DFT results

Sc3CoIn2 (P4/mmm, no. 123)
functional: PBEsol+DMFT
γ: 15.036 mJ/(mol K²)

PdTe (palladium monotelluride) (Cmcm, no. 63)
functional: PBEsol+DMFT
γ: 1.950 mJ/(mol K²)
expt.: PdTe (P63/mmc): Sommerfeld coefficient 6.3 mJ/(mol K²) (below 10 K, from the heat capacity, on a polycrystal)

FeB-type manganese monoboride (MnB), (100) biaxial strain, ε = -2%
functional: PBEsol+DMFT
γ: 14.976 mJ/(mol K²)
expt.: unstrained MnB (Pnma): Sommerfeld coefficient 5.48 mJ/(mol K²)

Zn3InAlO6 (R3m, no. 160)
functional: r²SCAN, quasi-harmonic to first order, at constant pressure, with the electrons' part, if any
constant-pressure heat capacity Cp at 300 K computed with the r2SCAN functional: 212 J/(mol K)